{"formula": "Nb2Mn4O9 (Nb2Mn4O9 type, P-3c1, Z = 2)", "source": "measured", "unit cell volume [Å³]": 353}
{"formula": "LaMg2 (Fd-3m, 24 atoms per cell, diffraction)", "source": "measured", "unit cell volume [Å³]": 678.5}